First-principles data

- Ba5Sr6 in Immm: r²SCAN N(EF) 0.82 per eV per atom
- samarium orthochromite (SmCrO₃) in Pnma, orthorhombic: r2SCAN+U and HSE06 static dielectric constant ε0 16.3 [observed: static permittivity 23.7 (polycrystal, impedance spectroscopy)]
- SrGeN in P4/nmm, tetragonal: r²SCAN volume-normalized absorption cross section of a small nanosphere in water (400–700 nm) 41 μm²/μm³, volume-normalized absorption cross section of a small nanosphere in water (700–1350 nm) 3.5 μm²/μm³
- RuOF in P41212, 99Ru Mössbauer spectrum: r²SCAN Ru Mössbauer isomer shift with respect to ruthenium metal -0.75 mm/s, Mössbauer quadrupole coupling of ruthenium -0.56 mm/s, EFG tensor eigenvalue Vzz for Ru -7.18 ×10²¹ V/m²
- Sc₃Co₂Si₇ in Cmmm, orthorhombic: r²SCAN average interband ε₂ between 800 and 2500 nm 33
- SrNi₂As₂ in I4/mmm, tetragonal: r²SCAN N(EF) 0.63 per eV per atom
- β-Si3N4 in P63/m, P on Si's site next to a vacancy of Si: HSE (remark: the host may rearrange around P_Si–v_Si(0); P_Si–v_Si can rearrange into a lower defect) defect magnetic moment μ in the q = 0 state 1 μB
- Pd₃Zn in Pm3̄m, cubic: HSE12 V/N 14.7 Å3/atom
- bixbyite diindium trioxide, C–Si defect pair (C_O–Si_In): r²SCAN (remark: C_O–Si_In(+5) has rearranged away from the named sites; C_O–Si_In(+5) may not be converged) metastable transition level (+6/+5) above Ev -0.40 eV
- F-43m CdS(110) on C2/m AlWO4(20-1): r2SCAN+rVV10 with HSE06 band edges valence band step from the substrate to the film 1.26 eV, conduction band step from the substrate to the film 1.04 eV
- Fe2Ge3 in P-4c2: r²SCAN ΔE_hull 144 meV per atom, cohesive energy Ec 4.09 eV atom⁻¹, density 7.82 g/cm^3
- strontium nitride chloride (Sr₂NCl) in R3̄m, rhombohedral: r²SCAN rms thermal displacement of Sr atoms parallel to c at 298 K 0.089 Å, 298 K rms displacement ⟨u_⊥c²⟩^(1/2) of strontium atoms 0.089 Å, rms thermal displacement of N atoms parallel to c at 298 K 0.103 Å, 298 K rms displacement ⟨u_⊥c²⟩^(1/2) of nitrogen atoms 0.093 Å, rms thermal displacement of Cl atoms parallel to c at 298 K 0.102 Å, 298 K rms displacement ⟨u_⊥c²⟩^(1/2) of chlorine atoms 0.118 Å
- CaMoO4 in P4/nbm: HSE density 4.258 g/cm^3, average nearest-neighbor distance ⟨dNN⟩ 1.888 Å, a-axis lattice constant 5.620 Å, lattice constant c 4.940 Å, average nearest-neighbor distance at the 6-coordinate Ca site 2.476 Å [observed: CaMoO4 (powellite, I41/a): density 4.23 g/cm³ (specific gravity of mineral)]
- HfNI/ZrNBr van der Waals heterostructure: HSE06 with r2SCAN's spin-orbit shift calculated energy gap of the bottom layer 2.579 eV, calculated energy gap of the top layer 1.367 eV
- L12 Ni3Sn in Pm-3m: r²SCAN plasma frequency ωp 1.7 eV, rms Fermi velocity √⟨v_F²⟩ 0.14 ×10⁶ m/s, density of states at the Fermi level for both spins 0.70 per eV per atom, λe-ph 0.11, electron–phonon transport coupling constant λtr 0.13, energy below which phonons contribute 50% of the transport coupling constant λtr 17 meV
- (Al₂O₃)₀.₇₂(La₂O₃)₀.₂₈ glass: r2SCAN+rVV10 (remark: a learned potential made the glass) mean Born effective charge of aluminum 2.72 e, mean Born effective charge of lanthanum 3.96 e, mean Born effective charge of oxygen -2.04 e